Computed values

[DFT-r2SCAN] monoclinic Sr2GaIrO6 in P2_1/c, monoclinic: B/G = 3.27, v_l = 5.79 km s⁻¹, v_t = 2.70 km s⁻¹, mean sound velocity v_m = 3.04 km s⁻¹, Debye characteristic temperature = 396 K, κ_L,min = 1.2 W/mK
[DFT-r2SCAN] tetragonal MgTi2 in I4/mmm, tetragonal: ⟨q_Bader⟩(Mg) = 1.16 e
[DFT-r2SCAN] Ba4Tl3InBi2As2 in Cm: hole conductivity effective mass (directional harmonic mean) = 0.515 m₀, Voigt–Reuss–Hill shear modulus = 16.32 GPa, polycrystalline Young's modulus (Hill) = 41.50 GPa, max. Γ phonon freq. (computed cell) = 138.2 cm⁻¹, enthalpy of mixing ΔH_mix from the Cm end members Ba4Tl3InAs4 and Ba4Tl3InBi4 = 15.98 meV/atom, Hill-averaged Poisson ratio = 0.271
[DFT-r2SCAN] monoclinic Ca2Nb2O7 in P2_1/c, monoclinic: V/N = 16.0 A^3/atom [experimental value: Ca2Nb2O7 (Pna21): volume 12.72 Å³/atom (diffraction)]